## wolframite-type MnWO4
r²SCAN+U and HSE06 results
low-frequency dielectric constant: 15.1
measured: static permittivity = 16.5 (298 K, component eps33, 5-500 kHz)

## MgCaO2 in R-3m, #166, biaxially strained by -1.6% in the (0001) plane
r²SCAN results
low-frequency dielectric constant: 12.0

## PbV2O6 in C2/m, #12
r²SCAN and r²SCAN+rVV10 results
low-frequency dielectric constant: 21.1

## Ag6TaVS8 in P-4m2, #115
r²SCAN and r²SCAN+rVV10 results
low-frequency dielectric constant: 5.4

## 3R-AgAlO2, +2.4% biaxial strain parallel to (10-10), zero out-of-plane strain
r²SCAN results
low-frequency dielectric constant: 10.4

## anti-Ruddlesden–Popper Ca4Bi2O, shear strain of +4.5% between the [100] and [001] directions
PBEsol results
remark: doubtful
low-frequency dielectric constant: 34.0

## Cs2UO4 in I4/mmm, #139, +2.25% biaxial strain parallel to (001), zero out-of-plane strain
r²SCAN+D3(BJ) results
low-frequency dielectric constant: 14.3

## Mg3Be2O2N2 in R-3m, #166
HSE06 results
low-frequency dielectric constant: 10.6

## zinc blende InP
r²SCAN+rVV10 results
low-frequency dielectric constant: 12.5
measured: static permittivity = 12.6 (cubic)

## LiSr2O6I in R-3, #148
PBEsol results
low-frequency dielectric constant: 15.8

## InI in Cmcm
r²SCAN results
low-frequency dielectric constant: 49.8
measured: static permittivity = 26 (orthorhombic, 298 K)

## wurtzite-derived ZnSiN2, biaxially strained by -1% in the (001) plane
r²SCAN results
low-frequency dielectric constant: 9.1

## LiIn(IO3)4 in P-1
r²SCAN and r²SCAN+rVV10 results
low-frequency dielectric constant: 11.1

## Ca3CdO4 in Cmmm, #65
PBEsol results
low-frequency dielectric constant: 16.3

## CaMnP4O12 in C2/c, #15
r²SCAN+U and HSE06 results
low-frequency dielectric constant: 5.6

## antifluorite Li2O, shear strain of +4.5% between the [001] and [110] directions
r²SCAN+D3(BJ) results
low-frequency dielectric constant: 6.7
measured: Li2O (Fm-3m): static permittivity = 8.06 (by infrared reflectivity, on a single crystal)